Calculated properties

According to HSE06, the Be-O pair (Be$_{C}$–O$_{C}$) in diamond (C) has an E$_b$ (positive means attraction) for (Be$_{C}$–O$_{C}$)$^{+}$ from Be$_{C}^{0}$ + O$_{C}^{+}$ of 4.76 eV, an E$_b$ (positive means attraction) for (Be$_{C}$–O$_{C}$)$^{0}$ from Be$_{C}^{-}$ + O$_{C}^{+}$ of 5.43 eV, an E$_b$ (positive means attraction) for (Be$_{C}$–O$_{C}$)$^{-}$ from Be$_{C}^{-}$ + O$_{C}^{0}$ of 5.24 eV and an E$_b$ (positive means attraction) for (Be$_{C}$–O$_{C}$)$^{2-}$ from Be$_{C}^{2-}$ + O$_{C}^{0}$ of 2.93 eV.
At the r2SCAN level, SnAuMg$_4$ (R$\bar{3}$m, No. 166) shows a shear modulus of elasticity of 21.6 GPa, a Young's modulus E of 56.8 GPa, a Poisson's ratio (μ) of 0.32, a calculated density of 4.81 g/cc, a bulk modulus of 51.4 GPa and an elastic anisotropy index Aᵁ of 0.16.
According to r²SCAN+rVV10, HgTl$_2$Br$_2$ (P2$_1$/m, No. 11) has an average Tl Bader charge of 0.63 e, an average Hg Bader charge of 0.00 e and an average Br Bader charge of -0.63 e.
According to HSE06, Cr$_2$SrO$_7$ (P4$_2$/nmc, No. 137) has a calculated electronic band gap of 3.92 eV.
According to r²SCAN+D4, TeAsBr (P3m1, No. 156) has a volume per atom of 28.9 Å3/atom.
According to r²SCAN+U, CdVO3 (P-1) has a net magnetic moment μ of 0.20 μB/atom. Measurements on CdVO3 (Pnma) find a net moment of 0.2 μB/atom (roughly, at 2 K, by SQUID magnetometry, on a polycrystal).
According to LC-ωPBE+SOC, PbSnTl$_2$S$_3$ (Cm, No. 8) (remark: doubtful: it relaxed to a cell whose proportions differ from the given one's by over 8%) has a volume per atom of 28.3 Å3/atom.
At the SevenNet-l3i5 (machine-learned potential) level, ZnNaCs$_2$F$_6$ (Fm$\bar{3}$m, No. 225) (remark: without LO-TO splitting) shows a maximum zone-center phonon frequency (no LO-TO splitting) of 335 cm-1.
According to PBEsol, Al$_3$Ga$_2$PN$_4$ (R3m, No. 160) has a formation energy from the elements of -0.78 eV/atom.
According to HSE06, Sc2SeS2 (Immm) has a net magnetic moment μ of 0.00 μB/atom.
At the HSE06 + SOC level, the In$_x$Ga$_{1-x}$As (x = 0.125)/GaAs interface on a (110) In$_{0.125}$Ga$_{0.875}$As substrate shows a conduction band lineup (GaAs measured from In$_{0.125}$Ga$_{0.875}$As) of 0.0903 eV, a valence band lineup (In$_{0.125}$Ga$_{0.875}$As measured from GaAs) of -0.00479 eV, a calculated bandgap of In$_{0.125}$Ga$_{0.875}$As of 1.05 eV and a calculated bandgap of GaAs of 1.14 eV.
According to r²SCAN with HSE06 band edges, interstitial Cl in 4H-SiC (P63mc) (in the growth that favours it most) has a midgap formation energy of 9.91 eV.
According to r2SCAN, AlCoY$_4$ (F$\bar{4}$3m, No. 216) has a principal EFG component V$_{zz}$ at the Co site of 4.62 ×10²¹ V/m², a cobalt electric field gradient (EFG) asymmetry parameter of 0.00, an absolute value of eQV_zz/h at the cobalt nucleus of 46.9 MHz, a highest Co NQR frequency of 10.1 MHz, a principal EFG component V$_{zz}$ at the Al site of 1.07 ×10²¹ V/m² and an aluminum electric field gradient (EFG) asymmetry parameter of 0.00.
According to r²SCAN+rVV10, C$_{12}$H$_9$BrN$_4$O (P$\bar{1}$, No. 2) has an electron effective mass along an axis tilted 27 degrees from [10$\bar{1}$] of 4.7 m_e, an electron effective mass along an axis tilted 20 degrees from [1$\bar{1}$1] of 5.0 m_e and an electron effective mass along an axis tilted 23 degrees from [111] of 12 m_e.
At the r2SCAN level, Mn$_4$V$_3$Nb (Pmmm, No. 47) shows a volume per atom of 13.8 Å3/atom.
At the r2SCAN level, a (10$\bar{1}$1) slab of Al$_5$Ba$_3$ (P6$_3$/mmc, No. 194) (outermost layer Ba, subsurface Al) shows a workfunction of 2.48 eV.